Simulation summary

Compound, Symmetry, Case, Theory, Remark, Result, observed
glassy Hf₀.₆₇Si₀.₂₈Al₀.₀₅O₀.₇₉N₀.₇₉, -, -, r2SCAN+rVV10, a learned potential made the glass, electronic dielectric constant εel 5.02; static dielectric constant ε0 17.7, -
Tm₂AlSi₂, Immm, -, r²SCAN, -, λ 0.46; relative contribution of the three lowest phonon branches to λ 22 %; critical temperature for superconductivity with the 4f electrons treated as nonmagnetic 0.91 K; superconducting transition temperature from an anisotropic calculation without 4f moments 1.3 K; McMillan Tc neglecting 4f magnetic moments 1.1 K; superconducting transition temperature from the Allen–Dynes equation without 4f moments 1.1 K, -
BaAsPN₄, Cc, -, PET-MAD-S 1.6 (machine-learned potential), -, mean atomic volume 14.4 Å³ per atom, -
Co₇Ag, Fmm2, -, EAM (force field), -, mean atomic volume 12.0 Å³ per atom, -
Pb₄Sb₂O, I4/mmm, -, PBEsol+SOC, -, density of states within about 0.2 eV of the Fermi energy 0.189 states/eV per atom, -
Ba₄OSe₃, R3̄m, -, LDA, -, hole effective mass mh* harmonically averaged over directions 0.508 mₑ, -
MnFeIrSi, F-43m, -, r2SCAN + spin-orbit coupling, -, Fe orbital moment for magnetization along [1 1̄ 1] -0.005 μ_B; Fe orbital moment for magnetization along [110] -0.002 μ_B, -
calcite-type VBO₃, R3̄c, -, RPBE, -, total magnetic moment per atom 0.40 μB per atom, net moment = 0.362 μB/atom (from static magnetisation)
Y₃Lu₃Ru₄In₂, I4/mmm, -, HSE, -, density of states within about 0.4 eV of the Fermi energy 0.391 states/eV per atom; maximum zone-centre vibrational frequency of the computational cell 198.8 cm⁻¹, -
Pm-3m ScPd3(110) on Pnma Sb2S3(100), -, -, r2SCAN+rVV10, -, shortest distance across the interface 2.43 Å; dipole potential step across the interface -0.893 eV, -
CuGaAl, P4/nmm, -, GGA-PBEsol, -, bulk modulus B0 98 GPa, -
δ-HfN, -, -, the RPA on formation and cohesion (on r2SCAN's orbitals), -, ΔEf^RPA -1.77 eV atom⁻¹; RPA atomization energy per atom 7.33 eV atom⁻¹, "formation enthalpy = -369.4 kJ/mol (NaCl type), cohesive energy = 7.57 eV per atom (cubic, atomization energy from thermochemical data at 298 K)"
Sr2AuGe2Si, Fmmm, -, r²SCAN, -, intraband plasma frequency 1.76 eV; √⟨v_F²⟩ 4.81 ×10⁵ m/s; resistivity–mean free path product (ρλ) 78.4 ×10⁻¹⁶ Ω m²; smallest principal plasma frequency 1.38 eV; maximum Drude plasma frequency 1.95 eV; ρ × λ (best axis) 61.8 ×10⁻¹⁶ Ω m², -
Ti₆In₂C, Fm3̄m, -, r²SCAN, -, ΔHf -0.42 eV atom⁻¹, -
Ti₅WRe₄, P4/mmm, at 4 GPa, MACE-MPA-0 (machine-learned potential), -, G_VRH 67.99 GPa; Young's modulus E in the Hill approximation 187.3 GPa; elastic tensor component C11 350.5 GPa; elastic tensor component C12 208.1 GPa; elastic tensor component C13 205.1 GPa; elastic tensor component C33 350.2 GPa, -
ZrCrIn₅, P4/mmm, -, r²SCAN, -, mean Bader effective charge QB of Zr 1.19 e; mean Bader effective charge QB of Cr 0.42 e; mean Bader effective charge QB of In -0.32 e, -